Simulation summary

Within r²SCAN, CeZnIn (P63/mmc) is found to have a closest Zn–In contact distance of 2.74 Å and a closest Ce–In contact distance of 3.34 Å.
Within r²SCAN, Ba1 Pd1 Pt1 Sn2 (P4/nmm) is found to have a (ρλ)_max (worst transport axis) of 38.3 ×10⁻¹⁶ Ω m².
Within r²SCAN, Ga2 In1 Y6 (Immm) is found to have a D(E_F) of 0.50 per eV per atom.
Ag2 Ba2 Co1 O2 Se2 (I4/mmm) was studied in r²SCAN, where its principal EFG component V_zz at the Ag site equals -1.67 ×10²¹ V/m², its asymmetry parameter of the electric field gradient at Ag equals 0.01, its principal EFG component V_zz at the Ba site equals 0.57 ×10²¹ V/m², its asymmetry parameter of the electric field gradient at Ba equals 0.90, its Ba quadrupolar coupling constant C_Q (absolute value) equals 3.23 MHz and its frequency of the uppermost Ba NQR line equals 1.82 MHz.
Measurements on TiOs (Pm-3m) find a volume of 14.47 Å³/atom (diffraction). Within PBE0, B2 TiOs (Pm-3m) is found to have a volume of 14.5 Å³/atom.
Co1 Cu2 Ga1 (F-43m) was studied in r²SCAN, where its unscreened Drude plasma frequency ħω_p equals 5.31 eV, its lowest plasmon energy equals 14.86 eV, its −Re(ε)/Im(ε) at a wavelength of 633 nm equals 0.66, its solar absorptivity of the opaque material equals 36 %, its T_lum (film thickness 10 nm) equals 27 % and its interband ε_2 averaged over 800–2500 nm equals 30.
Within r2SCAN+U, NiU3O10 (P-1) is found to have a principal EFG component V_zz at the Ni site of 4.54 ×10²¹ V/m², an asymmetry parameter of the electric field gradient at Ni of 0.03, a Ni quadrupolar coupling constant C_Q (absolute value) of 17.8 MHz and a frequency of the uppermost Ni NQR line of 8.88 MHz.
magnesium sulfide (R3m) (temperature: 300 K) was studied in r²SCAN, where its third-order anharmonic force in classically sampled thermal configurations as a percent of the harmonic force equals 21, its percentage contribution of four-phonon processes to the scattering of heat-carrying phonons equals 13 and its percentage of κ_lat carried by phonon coherences equals 1.
Within PBE0, S incorporated on the O sublattice neighboring Ta incorporated on the Hf sublattice in m-hafnium oxide (remark: some electrons of S_O–Ta_Hf(-2) may be the host's own; a level of S_O–Ta_Hf may be missing) is found to have a pairing energy (> 0 is attractive) for S_O[−] + Ta_Hf[−] ⇌ (S_O–Ta_Hf)[2−] of 0.63 eV.
Within rSCAN, neutral antisite Al on the In sublattice in Al4 Ga1 In2 P7 (Imm2) (28-site supercell, all Δμ = 0 relative to the elemental phases) (remark: doubtful: it includes the strain energy of another functional's geometry) is found to have a formation energy of -0.81 eV.
Within r2SCAN+DMFT at 600 K with a fixed double counting, Fe3CoGa (Cm) is found to have a share of the density of states projected onto magnetic ions at the poorer gap edge in dynamical mean-field theory (0 if there is no gap or a wide band sets it) of 0.00 % and a mean long-time local moment on iron in dynamical mean-field theory of 1.81 μ_B.
an I4_1/amd GdVO4(100)/P-31m InSiTe3(0001) stack was studied in r2SCAN+rVV10 with HSE06 band edges (remark: 4f levels left out), where its valence band offset ΔE_v (positive if lower in the substrate) equals -3.12 eV and its conduction band offset ΔE_c (positive if lower in the substrate) equals 0.46 eV.
Within r²SCAN, La2Ag3In4Ga (P-4m2) is found to have a principal EFG component V_zz at the La site of 5.77 ×10²¹ V/m², an asymmetry parameter of the electric field gradient at La of 0.73, a La quadrupolar coupling constant C_Q (absolute value) of 28.7 MHz, a frequency of the uppermost La NQR line of 5.81 MHz, a principal EFG component V_zz at the Ga site of -4.44 ×10²¹ V/m² and an asymmetry parameter of the electric field gradient at Ga of 0.00.
Within r²SCAN, Bi2 Ir3 S2 (C2/m) is found to have an average QTAIM atomic volume of Ir of 18.6 Å3, an average QTAIM atomic volume of Bi of 24.3 Å3 and an average QTAIM atomic volume of S of 21.2 Å3.
Within r²SCAN, Co1 Zn3 Zr1 (P2_1/m) is found to have a mean atoms-in-molecules (AIM) charge on Zr of 1.48 e, a mean atoms-in-molecules (AIM) charge on Co of -0.49 e and a mean atoms-in-molecules (AIM) charge on Zn of -0.33 e.
La3Gd5O12 (I212121) was studied in r²SCAN, where its pressure coefficient of the band gap dE_g/dP equals 16.3 meV/GPa, its computed hydrostatic deformation potential of the gap (dE_g/dlnV) equals -2.18 eV, its computed rate of change of the minimum vertical gap with the natural logarithm of volume equals -2.44 eV, its relative change in magnetic moment per unit volumetric strain, (dM/M)/(dV/V) equals 0.02 and its bulk modulus equals 134 GPa.